Laboratory data

- Lu2Ni3Si5 (Ibam, 40 atoms per cell, powder, X-ray diffraction): unit-cell volume (experimental) 583.1 Å³, or 14.58 Å³ per atom
- Sr(NiGe)2 (I4/mmm, 10 atoms per cell, powder XRD): unit-cell volume (experimental) 179.2 Å³, or 17.92 Å³ per atom
- MoSi2 (α, tetragonal, I4/mmm, Z = 2): unit-cell volume (experimental) 80.41 Å³, or 13.40 Å³ per atom
- NaLaSe2O6 (P21/c, Z = 4, diffraction): unit-cell volume (experimental) 585.5 Å³, or 14.64 Å³ per atom
- Cu2Mo3Se4 (P-1, Z = 2, 173 K, diffraction): unit-cell volume (experimental) 329.4 Å³, or 18.30 Å³ per atom
- UGa3 (Pm-3m, 4 atoms per cell, diffraction): unit-cell volume (experimental) 76.63 Å³, or 19.16 Å³ per atom
- Li2CN2 (I4/mmm, 10 atoms per cell, X-ray diffraction): unit-cell volume (experimental) 117.8 Å³, or 11.78 Å³ per atom
- Dy5Ga3 (I4/mcm, Z = 4, diffraction): unit-cell volume (experimental) 812.3 Å³, or 25.39 Å³ per atom
- RbFe2S3 (Cmcm, 24 atoms per cell, diffraction): unit-cell volume (experimental) 564.4 Å³, or 23.52 Å³ per atom
- C12H12Cu3N8 (P-1, 35 atoms per cell, 123 K, diffraction): unit-cell volume (experimental) 359.7 Å³, or 10.28 Å³ per atom
- TbCrO3 (Pnma, Z = 4, powder, X-ray diffraction): unit-cell volume (experimental) 221.4 Å³, or 11.07 Å³ per atom
- BeS (ZnS type, F-43m, Z = 4): unit-cell volume (experimental) 115.5 Å³, or 14.44 Å³ per atom
- Na3PS4 (P-421c, 16 atoms per cell, 298 K, powder XRD): unit-cell volume (experimental) 342.7 Å³, or 21.42 Å³ per atom
- AgSbSe2F6 (C2/c, Z = 12, 173 K, diffraction): unit-cell volume (experimental) 2196 Å³, or 18.30 Å³ per atom
- Cu (Fm-3m, 4 atoms per cell, 293 K): unit-cell volume (experimental) 47.44 Å³, or 11.86 Å³ per atom
- H8C3SN4O2 (P21/c, 72 atoms per cell, 100 K, diffraction): unit-cell volume (experimental) 728.8 Å³, or 10.12 Å³ per atom
- ZnCN2 (I-42d, 32 atoms per cell, single crystal, 293 K, single-crystal X-ray diffraction): unit-cell volume (experimental) 421.2 Å³, or 13.16 Å³ per atom
- Tl2SnS3 (C2/m, Z = 4, diffraction): unit-cell volume (experimental) 651.6 Å³, or 27.15 Å³ per atom
- CaGeN2 (chalcopyrite, I-42d, Z = 4): unit-cell volume (experimental) 210.6 Å³, or 13.16 Å³ per atom
- TiNBr (Pmmn, 6 atoms per cell): unit-cell volume (experimental) 109.6 Å³, or 18.26 Å³ per atom
- CuAgSe (Pmmn, 6 atoms per cell, diffraction): unit-cell volume (experimental) 105.4 Å³, or 17.57 Å³ per atom
- C7H12Cl2O (P-1, Z = 2, 180 K, diffraction): unit-cell volume (experimental) 467.3 Å³, or 10.62 Å³ per atom
- Lu2Ti2O7 (Fd-3m, 88 atoms per cell): unit-cell volume (experimental) 1003 Å³, or 11.40 Å³ per atom
- PbMnBO4 (Pnma, Z = 4, X-ray diffraction): unit-cell volume (experimental) 344.4 Å³, or 12.30 Å³ per atom